Simulation summary

Immm Nb₃B₄(001)/F4̄3m InP(110) interface | r²SCAN+rVV10 (remark: this method failed a lab check: work of separation) | interface separation energy 2.72 J/m²
monoclinic PdAu₂Zn₆ (C2/m) | r²SCAN | N(E_F) 0.19 per eV per atom
rhombohedral PaHSeBr (R3m) | r²SCAN+rVV10 | bulk modulus B_0 36 GPa
hexagonal Mg₂CuAl (P6₃/mmc) | r²SCAN | bulk modulus B_0 68 GPa
orthorhombic HgCl₂ (Pnma) | GGA-PBE (remark: it relaxed far from the starting structure) | formation energy -0.66 eV/atom [measured: formation enthalpy = -224.3 kJ/mol (orthorhombic)]
tetragonal SrZn₄Ge₃ (P4/mmm) | MACE-MPA-0 (machine-learned potential) | G_H 20.22 GPa | modulus of elasticity (Hill average) 54.01 GPa | C11 83.37 GPa | C12 28.69 GPa | C13 48.33 GPa | C33 78.98 GPa
monoclinic Sc₅Te₈ (C2/m) | r²SCAN+rVV10 | modulus of rigidity 19.5 GPa | Young's modulus of elasticity 50.1 GPa | Poisson ratio (ν) 0.29 | crystal density 5.28 g/cm^3 | bulk modulus (K) 39.0 GPa | A_U 0.32
P6₃mc BeO(101̄0)/I4/mcm TlSe(110) heterojunction | r²SCAN+rVV10 with HSE06 band edges | E_v(BeO) - E_v(TlSe) -4.15 eV | E_c(BeO) - E_c(TlSe) 4.92 eV
Ge2N (Pm) | r²SCAN | computed band gap 0.37 eV
MgB4 (Pnma), +1.2% biaxial strain in the (100) plane | r²SCAN | average volume per atom 9.0 Å^3/atom [measured: unstrained MgB4 (Pnma): volume = 9.04 Å³/atom (diffraction)]
monoclinic Na₂InPuTe₄ (P2/m) | r²SCAN+rVV10 | avg. Bader vol. (Na) 10.2 Å3 | avg. Bader vol. (In) 20.4 Å3 | avg. Bader vol. (Pu) 22.9 Å3 | avg. Bader vol. (Te) 46.5 Å3
cubic ordered Mg₀.₇₅Cd₀.₂₅Te (P4̄3m), Cd-on-Te antisite defect (Cd_Te), at the allowed chemical potentials that minimize its formation energy | r²SCAN+rVV10 with HSE06 band edges | formation energy in the -2 charge state with the Fermi level at the valence band maximum 8.52 eV
orthorhombic GeSe₂ (Fdd2), Sb on the Ge site (Sb_Ge), Wyck. 16b, frac. coords. 0.12 0.14 -0.02 | HSE | transition level ε(+1/0) measured from the VBM 1.34 eV | donor ionization energy (+1/0) 1.14 eV | acceptor ionization energy (0/−1) 1.59 eV | transition level ε(0/−1) measured down from the CBM 0.89 eV
Ti2Fe2Ir2InGa (P-4m2) | r²SCAN | magnitude of the spin contribution to the iron magnetic moment in the presence of SOC 2.62 Bohr magnetons
tetragonal ordered Ge₀.₇₅Si₀.₂₅ (P4̄m2), temperature: 300, carriers: holes, doping: 19 | r²SCAN's bands with HSE06's correction to the gap (with spin-orbit coupling) | computed band gap with SOC 0.84 eV
orthorhombic YNi₄Sn (Cmmm) | r²SCAN | reflectivity for light of wavelength 450 nm 51 % | reflectivity for light of wavelength 550 nm 59 % | reflectivity for light of wavelength 633 nm 63 % | reflectivity for light of wavelength 650 nm 64 %
tetragonal YPdPtSi₂ (P4/nmm) | r²SCAN | imaginary part of the interband dielectric function at 3 eV 9.4 | imaginary part of the interband dielectric function at 5 eV 7.9
monoclinic Sr₂RuZnO₆ (C2/m) | GGA-PBEsol | lowest Γ-point phonon frequency excluding acoustic modes (imaginary reported as negative) 61.76 cm⁻¹
tetragonal ScRuSbO₆ (P4₂nm) | r²SCAN shifted to the HSE06 gap | refractive index extrapolated to infinite wavelength 2.26 | electronic dielectric constant 5.10 | refractive index at 589 nm 2.38 | birefringence Δn at long wavelengths 0.170 | refractive-index anisotropy at 589 nm 0.212 | absorption threshold for vertical transitions at α = 1 μm⁻¹ 2.50 eV
Be13C5N2 (I-4m2) | HSE | computed smallest direct gap 2.36 eV
trigonal MgYAl₄(101̄0) surface (P3̄m1), film thickness 4.8 Å | HSEsol | computed band gap 0.00 eV
tetragonal K₂MgCl₄ (I4/mmm) | r²SCAN+rVV10 (remark: no self-trapped carrier was found) | electron self-trapping energy 0.00 eV
Zr6AuGa (Pm-3) | r²SCAN | N(E_F) 0.93 per eV per atom
rhombohedral CoAl (R3̄m) | GGA-PBEsol | mean density of states in a window of roughly ±0.2 eV centred on E_F 0.933 states/eV per atom | average electron speed at the Fermi level 3.366 10⁵ m/s | DOS spin polarization near E_F -24.02 % | largest local magnetic moment (spin contribution) 0.619 Bohr magnetons | total-energy difference E − E_P213 199.0 meV/atom
tetragonal VCrPt₂ (P4/mmm) | r²SCAN | imaginary part of the interband dielectric function at 3 eV 29 | imaginary part of the interband dielectric function at 5 eV 7.5
Fm3̄m Ca(111)/P3̄m1 BaMg₂As₂(0001) interface | r²SCAN+rVV10 (remark: this method failed a lab check: work of separation) | interface separation energy 0.966 J/m²
tetragonal HfZrAg(110) surface (P4/mmm), film thickness 6.8 Å | r²SCAN+SOC | electron work function 3.77 eV
pyrite-type RuS₂ | r²SCAN | avg. Bader vol. (Ru) 13.7 Å3 | avg. Bader vol. (S) 15.5 Å3
trigonal TiNb₃C₂P₂ (P3m1) | r²SCAN | computed band gap 0.00 eV
cubic YbB₆ (Pm3̄m) | r²SCAN+D4 | formation energy -0.50 eV/atom
triclinic C₃₈H₃₀N₂O₂ (P1̄) | r²SCAN+rVV10 | energy above the convex hull 205 meV/atom | energy of cohesion 5.27 eV/atom | crystal density 1.34 g/cm^3
Ruddlesden-Popper SrSm₂Al₂O₇, T/K = 600 | r²SCAN | κ_L along a 4.3 W/m-K | lattice thermal conductivity along the b axis 4.3 W/m-K | lattice thermal conductivity κ_l in the c direction 3.2 W/m-K